| Formula | Space group | System | measured | Theory | Remark | Result |
|---|---|---|---|---|---|---|
| Sb6O7(SO4)2 | No. 37 | (110) surface, top layer a half layer of O, then S (out of OS), O, O (out of OS), O, Sb, a half layer of O and Sb, from the bulk band edges | - | HSE06 | - | E_vac − E_CBM 4.37 eV |
| Cu3Ag2Al2 | No. 12 | - | - | r2SCAN | - | Cu 3d orbital occupancy per atom 9.8; DOS-weighted average of E − E_F over occupied Cu 3d states -3.41 eV; Ag 4d orbital occupancy per atom 9.8; DOS-weighted average of E − E_F over occupied Ag 4d states -5.62 eV; Al 3p orbital occupancy per atom 2.7; DOS-weighted average of E − E_F over occupied Al 3p states -3.95 eV |
| TaRhNiMn | No. 119 | - | - | MN15-L | - | mean density of states in a window of roughly ±0.4 eV centred on E_F 0.590 states/eV per atom; highest spin magnetic moment among all atomic sites 3.978 μB |
| Ti2Ta | P-1 | - | - | r2SCAN | - | magnetic moment 0.02 μ_B/atom |
| InGaSe2 | No. 227 | - | - | r2SCAN | - | D_calc 6.080 g cm⁻³; mean nearest-neighbor separation 2.845 Å; lattice parameter a 11.44 Å |
| Sc6SbAs2Se3 | No. 12 | - | - | r2SCAN | - | incompressibility 82 GPa |
| Zr4MoN4 | No. 87 | - | - | PBEsol+DMFT | - | largest lasting magnetic moment of any d shell in the paramagnetic regime 0.115 μB; largest instantaneous d-shell moment m_inst 1.728 μB; quasiparticle mass renormalisation 1.083 |
| 1T-ZrS2 | P-3m1 | - | - | PBEsol, harmonic, on the crystal relaxed again in that | - | top Γ-point phonon frequency ν_max with the long-range dipole-dipole (LO-TO) correction 342 cm^-1 |
| barytocalcite BaCa(CO3)2 | - | substitutional F on the O site, site 2e at 0.64 0.25 0.51 | - | HSE06 | further charges may be stable | charge-state transition level (−1/+1) referenced to the VBM 3.57 eV; charge-state transition level (−1/+1) under the CBM 3.16 eV |
| MgNi2Zn3 | P6/mmm | - | - | r2SCAN | - | reflectance dip wavelength 610 nm; reflectance R(λ_dip) 49 % |
| Ti3MoIr2 | No. 65 | (151) surface | - | r2SCAN | - | work function 4.20 eV |
| monoclinic ZrO2 | P21/c | Cl on O's site | - | HSE06 | the host may rearrange around Cl_O(+3) | μ_spin(q = +3) 0 μB |
| Sr3Au4Sb2 | No. 12 | - | - | r2SCAN+rVV10 | - | Sr 4d PDOS at E_F (states/eV/Sr atom) 0.19; Au 5d PDOS at E_F (states/eV/Au atom) 0.075; Sb 5s PDOS at E_F (states/eV/Sb atom) 0.014; Sb 5p PDOS at E_F (states/eV/Sb atom) 0.35 |
| MoSSe | No. 160 | chemically disordered alloy | MoSSe (Janus 1H monolayer, P3m1): optical gap = 1.75 eV (monolayer, 77 K, photoluminescence) | HSE06 | - | calculated E_g 1.46 eV |
| CaAgAsO4 | No. 63 | - | - | HSE06 | - | calculated E_g 3.12 eV |
| CoAl7 | No. 225 | - | - | PBEsol | - | calculated E_g 0.00 eV |
| TlAc(SeO4)2 | C2/m | - | - | r2SCAN | - | hole eff. mass (b direction) 3.5 m0; m*_h (11° off [10−1]) 3.7 m0; m*_h (15° off [101]) 15 m0 |
| F-43m TaRuSb(110) on I-42d CuInS2(110) | - | - | - | r2SCAN+rVV10 with HSE06 band edges | - | ΔE_v (TaRuSb relative to CuInS2) 0.235 eV; ΔE_c (TaRuSb relative to CuInS2) 0.294 eV |
| SrCu2Si | R-3m | - | - | r2SCAN | - | density of electronic states at ε_F 0.30 per eV per atom |
| Ag2BeBr4 | I-42m | - | - | r2SCAN+rVV10 shifted to the HSE06 gap | - | photon energy hν at the 1 per micron onset of direct absorption 3.76 eV; calculated absorption edge offset above E_g 0.04 eV; photon energy hν at the 10 per micron onset of direct absorption 5.20 eV; α at 589 nm (direct transitions only) 0.00 per μm; ideal solar cell efficiency for a 0.5 μm thick absorber with direct absorption only 0.4 % |
| Ni3Zn22 | No. 12 | - | - | r2SCAN | - | volume per atom 13.6 Å3/atom |
| Bi3Se4 | No. 166 | neutral Se monovacancy, site 6c at 0 0 0.29, Se-rich | - | r2SCAN+rVV10 | ends as Bi on Se's site beside a vacancy of Bi | defect formation energy without geometry optimisation 2.42 eV |
| Ca2AgSi3 | No. 69 | (010) surface, top layer a half layer of Ca, then AgSi3 | - | r2SCAN | - | work function 2.01 eV |
| La8Ag2Sn | No. 12 | - | - | r2SCAN | - | minimum La–Ag interatomic distance 3.01 Å; minimum La–Sn interatomic distance 3.40 Å |
| Ga4HfSn2GeO14 | No. 1 | - | - | HSE06 | - | calculated E_g 4.15 eV |
| Mo2Sb3P2 | No. 156 | - | - | r2SCAN+rVV10 | - | D_calc 7.04 g cm⁻³; E_compound − E_competing phases 149 meV/atom; cohesive energy of the solid 4.19 eV/atom; DOS at the Fermi level 0.38 per eV per atom |
| Hf(SeO3)2 | No. 14 | - | - | r2SCAN | - | minimum Se–O interatomic distance 1.69 Å; minimum Hf–O interatomic distance 2.05 Å |
| NiRh9Pt2 | No. 123 | - | - | r2SCAN | - | bandgap calculated with spin–orbit coupling (SOC) 0.00 eV |
| Y2NiSi | P21/m | - | - | r2SCAN | - | optical reflectivity R at 450 nm 43 %; optical reflectivity R at 550 nm 52 %; optical reflectivity R at 633 nm 50 %; optical reflectivity R at 650 nm 49 % |
| RbH4Cl | Pmmn | - | - | r2SCAN | - | hole eff. mass (b direction) 1.8 m0; hole eff. mass (a direction) 8.7 m0; c-axis hole effective mass 13 m0 |
| Ti2VAl | No. 63 | - | - | r2SCAN+SOC | - | magnetocrystalline anisotropy K 0.021 MJ/m³; MAE 0.0085 meV per magnetic atom; μ₀H_K 0.16 T; magnetic hardness parameter √(K/(μ₀M_s²)) 0.48; theoretical (BH)_max 23 kJ/m³; net spin magnetization 0.34 T |
| Sr2IrB10 | No. 55 | - | - | r2SCAN | - | electric field gradient V_zz at Sr 3.74 ×10²¹ V/m²; EFG asymmetry parameter η at the Sr site 0.08; Sr quadrupolar coupling magnitude 27.6 MHz; highest-frequency Sr NQR line 4.59 MHz |